r2SCANh run on Y-124 (Y-124) finished: unit-cell edge length a = 3.838 Å, lattice parameter b = 27.192 Å, c lattice constant = 3.860 Å; vs measured: a = 3.868, b = 27.15, c = 3.834 Å (11 K, diffraction, on the paper's own axes)
HSEsol run on Pb3O4 [P42/mbc] finished: unit-cell edge length a = 8.809 Å, c lattice constant = 6.551 Å; vs measured: a = 8.8, c = 6.56 Å (minium)